- Li4CoPoO6 [#5]: r2SCAN+U convex hull distance ΔE_hull 41 meV atom⁻¹, theoretical density 5.54 g/cc, formation energy E_f calculated with spin–orbit coupling (SOC) -1.619 eV atom⁻¹
- Y3InRh4O12 [#26]: Meep, on r2SCAN with the gap of HSE06 WGP ER (λ = 193 nm) 40.1 dB, TM transmittance of the wire-grid polarizer at 193 nm 27 %
- Ca3SiS [Imma]: r²SCAN E_f -1.1 eV atom⁻¹
- orthorhombic ZnSb: optB88-vdW incompressibility 48 GPa; vs measured: bulk modulus = 54.75 GPa (single crystal, 300 K, Hill average of ultrasonic elastic constants)